First-principles data

Q: What does r2SCAN+rVV10 give for triclinic C6H6CdN10O2S (P-1)?
A: The mean Bader effective charge Q_B of Cd is 1.31 e, the mean Bader effective charge Q_B of C is 0.62 e, the mean Bader effective charge Q_B of O is -1.35 e, the mean Bader effective charge Q_B of N is -0.70 e, the mean Bader effective charge Q_B of H is 0.16 e and the mean Bader effective charge Q_B of S is 3.71 e.

Q: What does GGA-PBEsol give for rhombohedral CaPtBr6 (R-3)?
A: The B_0 is 27 GPa.

Q: What does HISS+SOC give for trigonal ZrPtSSe3 (P3m1) (+1.5% biaxial strain in the (0001) plane)?
A: The calculated energy band gap is 0.76 eV.

Task: estimate the r²SCAN result for half-Heusler hafnium nickel stannide (F-43m) (at 300 K).
Answer: wavenumber below which vibrational modes carry 50% of the heat current 69 1/cm and wavenumber below which vibrational modes carry 90% of the heat current 144 1/cm

Q: What does r²SCAN give for trigonal CaCd2Sb2 (P-3m1) (temperature: 300)?
A: The r2SCAN Boltzmann-transport lattice thermal conductivity κ_l along the best-conducting direction at room temperature is 2.14 W/m-K, the Tr(κ_L)/3 of the isotopically pure material at room temperature (BTE, r2SCAN functional) is 1.95 W/m-K, the Γ_4ph/Γ_total of heat-carrying phonons (r2SCAN, 300 K) is 14.48 %, the Λ at κ_cum/κ_L = 0.5 (r2SCAN phonon BTE, 300 K) is 35.7 nm, the κ_L along a at room temperature (BTE, r2SCAN) is 2.14 W/m-K and the b-axis lattice thermal conductivity at room temperature from the Boltzmann transport equation with r2SCAN is 2.14 W/m-K.
Measurements on it find a thermal conductivity of 1.06 W/(m K) (295 K, less the electrons' part, measured total less a negligible Wiedemann-Franz part).

Task: estimate the r²SCAN result for tetragonal CrMn2Rh (P4/mmm).
Answer: shortest Cr–Mn bond length 2.62 angstrom and shortest Mn–Rh bond length 2.63 angstrom

Q: What does r²SCAN give for rhombohedral Sc4Ag2ZnGa (R-3m)?
A: The elastic stiffness C11 is 151 GPa, the elastic stiffness C12 is 62.2 GPa, the elastic stiffness C13 is 48.6 GPa, the elastic stiffness C33 is 161 GPa, the elastic stiffness C44 is 31.2 GPa and the elastic stiffness C14 is -19.4 GPa.

Q: What does GGA-PBEsol give for hafnium zirconate (HfZrO4) (I-4m2) (at 10 GPa)?
A: The lowest q = 0 optical phonon frequency ν_opt (minus sign if imaginary) is 102.5 1/cm.

Task: estimate the r²SCAN result for a monoclinic Sc8CoCu2(010) slab (C2/m) (terminated by Sc8CoCu2 over Sc8CoCu2).
Answer: Co surface-atom displacement along the outward normal, referenced to the slab center -0.47 angstrom and Cu surface-atom displacement along the outward normal, referenced to the slab center -0.29 angstrom

Q: What does r²SCAN give for a L10 NiCu(110) slab (P4/mmm)?
A: The specific surface energy is 2.13 J m⁻².

Q: What does r²SCAN give for Li2Mn2GaTe5 (Cc)?
A: The maximum local moment m_max is 4.27 μ_B, the volume magnetization μ_0M is 0.34 T, the absolute DOS spin polarization at E_F is 100 % and the energy advantage of parallel spin alignment over the best alternative arrangement is 22 meV per magnetic atom.

Q: What does r²SCAN give for orthorhombic MgRh2Ir (Cmmm)?
A: The shear modulus is 113 GPa, the modulus of elasticity in tension is 292 GPa, the Poisson's ratio ν is 0.29, the density ρ is 12.3 g/cc, the bulk modulus of elasticity is 227 GPa and the universal anisotropy is 0.93.

Task: estimate the r²SCAN result for hexagonal Mg2PtSi (P6_3/mmc).
Answer: calculated band-gap energy (incl. SOC) 0.00 eV

Task: estimate the r2SCAN+rVV10 with HSE06 band edges result for a Ta2C(10-10) (P-3m1) contact on BAs(110) (F-43m) (remark: this method failed a lab check: a barrier's change between two metals on one substrate).
Answer: electron injection barrier 1.13 eV and hole injection barrier 0.63 eV

Q: What does r2SCAN+rVV10 give for BaRuAs (P4/nmm)?
A: The imaginary part of the interband dielectric function at 3 eV is 11 and the imaginary part of the interband dielectric function at 5 eV is 6.4.

Task: estimate the PET-MAD-S 1.6 (machine-learned potential) result for rhombohedral Mg2PbHg4Te7 (R3m).
Answer: formation energy from the elements -0.47 eV per atom

Task: estimate the r²SCAN result for orthorhombic BaInSn6 (Amm2).
Answer: imaginary part of the interband dielectric function at 3 eV 11 and imaginary part of the interband dielectric function at 5 eV 4.1

Q: What does r2SCAN+rVV10 give for Cs2InAlCl6 (Fm-3m)?
A: The energy separation between the two highest valence bands is 1.56 eV.

Q: What does r2SCAN+rVV10 give for triclinic C16H16HgN2O8S2 (P-1)?
A: The electron effective mass m* is 3.10 m_0.

Q: What does r²SCAN give for a Ti3Pd5 contact to GaAs(110)?
A: The specific interfacial energy is 0.36 J m⁻².

Task: estimate the r²SCAN result for orthorhombic SrPtSn (Pnma).
Answer: unscreened Drude plasma energy 3.47 eV, minimum unscreened plasma energy over polarizations 2.85 eV, lowest bulk plasmon energy 12.36 eV, −ε′/ε″ (633 nm) 0.26, solar absorptance α_s (opaque) 45 % and luminous transmittance of a 10 nm thick film 42 %

Q: What does rVV10 give for monoclinic C8H7SbSe2 (P2_1)?
A: The formation energy from the elements is 0.18 eV per atom.

Task: estimate the r2SCAN+rVV10 shifted to the HSE06 gap result for cubic BaSr3Te4 (Pm-3m).
Answer: direct-transition absorption coefficient α(589 nm) 0.00 per μm and ideal solar cell efficiency for a 0.5 μm thick absorber with direct absorption only 7.3 %

Task: estimate the r²SCAN result for orthorhombic LaMg2Al (Cmcm).
Answer: elastic stiffness C44 28.6 GPa, elastic stiffness C55 55.4 GPa and elastic stiffness C66 33.3 GPa